First-principles data

Task: estimate the r²SCAN result for monoclinic Y5Ru (space group C2/m).
Answer: magnetic moment per atom 0.00 μB/atom

Task: estimate the optB88-vdW result for cubic Fe3As (space group Pm-3n).
Answer: magnetic moment per atom 1.73 μB/atom

Q: What does GGA-PBEsol give for rokühnite (H4FeO2Cl2) (+3% [001] uniaxial strain)?
A: The magnetic moment per atom is 0.44 μB/atom.
Experiment gives unstrained H4FeO2Cl2 (C2/m) a saturation moment per atom of 0.4722 μB (in a saturating field, 4 K, static-field magnetization).

Task: estimate the r²SCAN result for tetragonal Ti5V2FeC8 (space group I4/mmm).
Answer: magnetic moment per atom 0.00 μB/atom

Task: estimate the r²SCANh result for TiPoO4 (space group P21212).
Answer: magnetic moment per atom 0.00 μB/atom

Q: What does r²SCAN+rVV10 give for cubic Sc3TlB (space group Pm-3m)?
A: The magnetic moment per atom is 0.00 μB/atom.

Q: What does r²SCAN give for NbFePd14 (space group P4/mmm)?
A: The magnetic moment per atom is 0.30 μB/atom.

Task: estimate the BEEF-vdW result for tetragonal U2Ni2Sn (space group P4/mbm).
Answer: magnetic moment per atom 0.39 μB/atom

Task: estimate the HSE result for Gd3KNa2S6 (space group C2/m).
Answer: magnetic moment per atom 1.75 μB/atom

Task: estimate the HSE result for trigonal Mo2VSe2Te4 (space group P3m1) (+2% isotropic strain within the (0001) plane).
Answer: magnetic moment per atom 0.12 μB/atom

Q: What does r²SCAN give for tetragonal Tl2PdF5 (space group P4/mmm)?
A: The magnetic moment per atom is 0.00 μB/atom.

Task: estimate the r²SCAN result for monoclinic SrNiAg (space group P21/m) (remark: the magnetic order is undecided).
Answer: magnetic moment per atom 0.21 μB/atom